rock-salt EuS: theory against experiment

LO phonon
- calculated, HSEsol: 258 cm⁻¹
- calculated, hybrid DFT (HSE06): 257 cm⁻¹
- calculated, HSE06+D3: 267 cm⁻¹
- calculated, B3LYP: 253 cm⁻¹
- lab: 266.5 cm⁻¹ (cubic, IR measurement)
- lab: 278 cm⁻¹ (cubic, 2 K, IR measurement)
- lab: 266 cm⁻¹ (300 K)

Formation energy
- calculated, revPBE: -2.097 eV/atom
- calculated, optB86b-vdW: -2.312 eV/atom
- calculated, rVV10: -2.277 eV/atom
- calculated, DFT (LDA): -2.334 eV/atom
- calculated, r2SCAN+rVV10: -2.493 eV/atom
- calculated, DFT-PBE: -2.181 eV/atom
- calculated, PET-OMATPES (a learned potential that was trained on r2SCAN), at its own relaxed structure and not DFT's: -2.479 eV/atom
- calculated, PBE0: -2.337 eV/atom
- calculated, hybrid DFT (HSE06): -2.318 eV/atom
- calculated, B3LYP: -2.414 eV/atom
- calculated, DFT-PBEsol: -2.263 eV/atom
- calculated, DFT (r2SCAN): -2.456 eV/atom
- calculated, vdW-DF3-opt2: -2.309 eV/atom
- calculated, r2SCANh: -2.473 eV/atom
- lab: -106.7 kcal/mol, or -2.313 eV/atom (formation enthalpy, 298 K)
- lab: -443.5 kJ/mol, or -2.298 eV/atom (formation enthalpy, rock-salt, 298 K)

Debye temperature
- calculated, rVV10: 285 K
- calculated, PBE0: 278 K
- calculated, PBE+D3: 288 K
- calculated, LAK: 285 K
- calculated, revPBE+D3: 285 K
- calculated, RPBE: 269 K
- calculated, optB88-vdW: 285 K
- calculated, DFT-PBE: 280 K
- calculated, DFT (r2SCAN): 287 K
- calculated, DFT-PBEsol: 293 K
- calculated, DFT (LDA): 303 K
- calculated, hybrid DFT (HSE06): 277 K
- calculated, vdW-DF2: 271 K
- calculated, BEEF-vdW: 272 K
- lab: 208 K (calorimetric, specific heat)
- lab: 204 K (calorimetric, specific heat)

Band gap
- calculated, vdW-DF3-opt2: 0.00 eV
- calculated, optB86b-vdW: 0.00 eV
- calculated, DFT (LDA): 0.00 eV
- calculated, HSE06+D3: 0.39 eV
- calculated, DFT-PBE: 0.00 eV
- calculated, optB88-vdW: 0.00 eV
- calculated, LAK, on the r2SCAN+rVV10 structure: 0.00 eV
- calculated, DFT-PBEsol: 0.00 eV
- calculated, hybrid DFT (HSE06): 0.75 eV
- calculated, DFT (r2SCAN): 0.00 eV
- calculated, HISS, on the r2SCAN+rVV10 structure: 0.83 eV
- calculated, vdW-DF2: 0.00 eV
- calculated, PBE0: 1.42 eV
- calculated, r2SCANh: 0.00 eV
- lab: 1.64 eV (optical gap, 298 K, absorption edge, optical absorption)
- lab: 1.65 eV (optical gap)
- lab: 1.65 eV (optical gap, rock-salt, 300 K)
- lab: 1.7 eV (NaCl type)

Electronic dielectric constant
- calculated, HSEsol: 7.13
- calculated, hybrid DFT (HSE06): 5.97
- calculated, HSE06+D3: 7.15
- calculated, B3LYP: 5.6
- lab: 4.7 (rocksalt, single crystal, 298 K, reflectivity)
- lab: 5

C11
- calculated, r2SCAN0: 130 GPa
- calculated, r2SCAN+D3: 151 GPa
- calculated, DFT (LDA): 186 GPa
- calculated, hybrid DFT (HSE06): 121 GPa
- calculated, rev-vdW-DF2: 155 GPa
- calculated, optB88-vdW: 150 GPa
- calculated, DFT-PBEsol: 164 GPa
- calculated, HSEsol: 136 GPa
- calculated, PBE0: 122 GPa
- calculated, DFT-PBE: 134 GPa
- calculated, optB86b-vdW: 158 GPa
- calculated, DFT (r2SCAN): 141 GPa
- calculated, r2SCANh: 131 GPa
- calculated, vdW-DF-cx: 165 GPa
- lab: 130 GPa (ultrasonic velocity)

Curie-Weiss temperature
- calculated, DFT (r2SCAN): 255 K
- calculated, hybrid DFT (HSE06): 52 K
- lab: 19 K
- lab: 18.7 K
- lab: 18.2 K (NaCl type)

Cohesive energy
- calculated, DFT (r2SCAN): 5.02 eV/atom
- calculated, RPA, on the r2SCAN+rVV10 structure: 4.77 eV/atom
- calculated, DFT-PBE: 4.68 eV/atom
- calculated, r2SCAN+rVV10: 5.23 eV/atom
- lab: 204.8 kcal/mol, or 4.44 eV per atom (298 K)

Volume
- calculated, r2SCANh: 26.11 Å³/atom
- calculated, BEEF-vdW: 26.3 Å³/atom
- calculated, rev-vdW-DF2: 24.32 Å³/atom
- calculated, DFT (r2SCAN): 25.33 Å³/atom
- calculated, PBEsol, at 300 K with vibrations, on the crystal relaxed again in that: 23.82 Å³/atom
- calculated, hybrid DFT (HSE06): 26.65 Å³/atom
- calculated, vdW-DF3-opt2: 24.14 Å³/atom
- calculated, DFT-PBEsol: 23.36 Å³/atom
- calculated, DFT (LDA): 22.59 Å³/atom
- calculated, PBE0: 26.65 Å³/atom
- calculated, LAK: 26.41 Å³/atom
- calculated, PET-OMat (a learned potential that was trained on PBE), at its own relaxed structure and not DFT's: 25.28 Å³/atom
- calculated, HSE06+D3: 25.14 Å³/atom
- calculated, DFT-PBE: 24.9 Å³/atom
- lab: 26.58 Å³/atom (diffraction)

Static dielectric constant
- calculated, HSE06+D3: 14.1
- calculated, B3LYP: 14.4
- calculated, hybrid DFT (HSE06): 13.9
- calculated, HSEsol: 14.8
- lab: 11.1